DFT results

formula & symmetry & method & mean atomic volume [Å³/atom] & expt. \\
\hline
Tl2SrO4 & Pnma & r²SCAN & 14.5 & volume 14.27 Å³/atom (diffraction) \\
Hg2SbAs & Pca2_1 & r2SCAN+rVV10 & 26.8 & - \\